Simulation summary

compound; symmetry; case; theory; volume per atom [Å³ per atom]; experimental value
C₁₄H₁₅NO₆; P1̄; -; r2SCAN+rVV10; 9.3; -
Pd₄Au₃Bi₂; C2/m; -; r2SCAN meta-GGA; 18.2; -
SrCo₂In₂; I4/mmm; -; DFT (PBEsol); 19.8; -
Ba₃Ag₄Sn₈; C2/m; -; r2SCAN meta-GGA; 28.3; -
Cs2Au3Bi4; Fmmm; -; r2SCAN meta-GGA; 37.4; -
CuSiAsS; R3m; -; r2SCANh; 19.0; -
Zr₃Si₅C₈; P3m1; -; r2SCAN meta-GGA; 12.5; -
Mg₈In₂Sn; C2/m; -; r2SCAN meta-GGA; 22.5; -
Rh2Pd3Bi4; Cmcm; -; r2SCAN+rVV10; 20.5; -
Cu3SF2; Imm2; -; r2SCAN meta-GGA; 12.5; -
TbB3O6; Pca21; -; r2SCAN meta-GGA; 8.4; TbB3O6 (C2/c): volume = 9.72 Å³/atom (293 K, diffraction)
Ca₅LaN₄; C2/m; -; r2SCAN meta-GGA; 20.5; -
La₃BiTe₃; R3̄; -; r2SCAN+rVV10; 36.6; -
H (hydrogen); Pa3̄; at 2 GPa; vdW-DF; 8.6; -
Fe₃As₂; P3̄m1; -; DFT (PBEsol); 12.7; -
Y2NiCu; Amm2; -; MACE-MPA-0 (machine-learned potential); 21.0; -
PtAg₃; I4/mmm; -; MACE-MPA-0 (machine-learned potential); 17.2; -
Ba₂OTe; P4/nmm; -; DFT (PBEsol); 30.9; volume = 31.49 Å³/atom (200 K, diffraction)
Sc₄TiN₅; I4/mmm; -; DFT (PBEsol); 10.7; -
RhBi3; Cmcm; -; r2SCAN+rVV10; 25.9; -
Hf₂ZrSiSe₈; P4̄2m; -; SevenNet-0 (machine-learned potential); 23.0; -
Fe₂Pd₅; C2/c; uniaxially strained by -1.6% along [010]; EAM (force field); 13.9; -
Ni₄In₃Sn₂Sb; P3m1; -; r2SCAN meta-GGA; 18.6; -
BaLaZn3In; P3m1; -; MACE-MPA-0 (machine-learned potential); 27.6; -